DFT results

Q: What does HSE06+SOC give for Hg2ZnS3 (Cmc21)?
A: The thermoelectric power of the undoped crystal at 900 K is -519 uV/K.

Task: estimate the DFT-HSE06 result for CdZn3Be2Se2Te4 (No. 5) (uniaxial strain ∥ [100]: +2%, transverse dimensions constant).
Answer: lowest optical phonon frequency at Γ (imaginary shown as negative) 48.97 cm-1

Task: estimate the r2SCAN with HSE06 band edges result for Li_{Ca} in Ca2SiB2O7 (No. 113) (remark: further charges may be stable).
Answer: number of unpaired electrons in the 0 charge state 1 and number of unpaired electrons in the -1 charge state 0.00

Q: What does DFT-r2SCAN give for PrKP4O12 (No. 4)?
A: The largest longitudinal component of the piezoelectric stress tensor in any direction is 0.33 C m⁻², the maximum d_33 over all directions is 4.4 pC/N, the highest piezoelectric d constant for shear deformation is 5.6 pC/N, the absolute value of the hydrostatic piezoelectric modulus d_h is 4.0 pC/N, the piezoelectric voltage constant g_33 maximized over crystal orientation is 71.5 mV m/N and the maximum piezoelectric coupling k² for the thickness mode is 2.0 %.

Task: estimate the r2SCAN+D3(BJ) result for fluorite-type SrCl2 (Fm-3m).
Answer: lowest optical phonon frequency at Γ (imaginary shown as negative) 145.7 cm-1

Task: estimate the HSE06+SOC result for Mo3MgS4 (No. 2).
Answer: intrinsic carrier conc. (T = 900 K) 4.5e+15 per cm³

Q: What does BEEF-vdW give for AgCdTi4 (No. 123)?
A: The electronic DOS in a window of about ±0.2 eV centered on the Fermi energy is 0.803 states/eV per atom.

Task: estimate the DFT-HSE06 result for Sc2RuCo (Fm-3m).
Answer: V/N 15.7 A^3/atom

Task: estimate the r2SCAN+SOC result for electrons in Ag2CdSnTe3S (Cm) (remark: The undoped crystal's own electrons and holes change the coefficient by 10 μV/K or more up to 10¹⁸ per cm³ at 600 K and up to 10¹⁹ at 900 K, and the second set's often at heavier doping and lower temperature too. Those values hang on the gap, and on giving electrons and holes the same relaxation time. r2SCAN usually makes a gap too narrow. HSE06 gives these bands a gap of 0.57 eV).
Answer: (S²σ/τ)_max at T = 300 K 2.9 ×10¹⁰ W/(m K² s), (S²σ/τ)_max at T = 600 K 9.9 ×10¹⁰ W/(m K² s) and (S²σ/τ)_max at T = 900 K 19 ×10¹⁰ W/(m K² s)

Task: estimate the r2SCAN+rVV10 result for EuSr2AsCl3 (No. 123).
Answer: formation energy relative to the convex hull 36 meV/atom, cohesive energy 4.26 eV atom⁻¹ and theoretical density 3.88 g/cm3

Q: What does r2SCAN+rVV10 give for InBaP (No. 62)?
A: The Ba-projected ⟨ω_ph⟩ is 85 cm-1, the In-projected ⟨ω_ph⟩ is 110 cm-1 and the P-projected ⟨ω_ph⟩ is 207 cm-1.

Task: estimate the DFT-PBEsol result for Sn3SeTe2 (No. 164) (P3m1 site ordering, fraction of unlike pairs = 17%).
Answer: theoretical density 6.539 g/cm3, average distance from each atom to its closest neighbor 3.069 angstrom, length of lattice vector a 4.354 angstrom and cell length c 21.35 angstrom

Task: estimate the DFT-r2SCAN result for AgCoY4 (No. 216).
Answer: per-atom electron population of the occupied Y(4d) states 2.1, normalized first moment of the occupied Y 4d projected density of states about E_F -1.29 eV, per-atom electron population of the occupied Co(3d) states 8.0, normalized first moment of the occupied Co 3d projected density of states about E_F -1.37 eV, per-atom electron population of the occupied Ag(4d) states 9.8 and normalized first moment of the occupied Ag 4d projected density of states about E_F -4.89 eV

Experimentally, unstrained Mn3Ge (Pm-3m) has an ordered moment of 0.87 μB (powder, for Mn, saturation magnetisation per Mn).
Q: What does LAK give for L12 Mn3Ge ((001) in-plane biaxial strain of +2%)?
A: The electronic DOS in a window of about ±0.2 eV centered on the Fermi energy is 0.910 states/eV per atom, the average v_F is 3.924 10⁵ m/s, the electron spin polarization in an energy window around E_F is -60.01 %, the largest atomic spin magnetic moment is 3.956 μ_B, the strain energy is 1.936 meV/atom and the mean in-plane normal stress in the tension-positive convention is 1.333 GPa.

Task: estimate the DFT-r2SCAN result for Al2PtV (No. 123).
Answer: magnitude of the V spin magnetic moment with spin-orbit coupling 2.01 μ_B and magnitude of the Pt spin magnetic moment with spin-orbit coupling 0.15 μ_B

Q: What does DFT-r2SCAN give for ScCu3Ge2 (C2/m)?
A: The energy width ΔE of the hyperbolic window is 0.00 eV and the interband ε_2 averaged over 800–2500 nm is 33.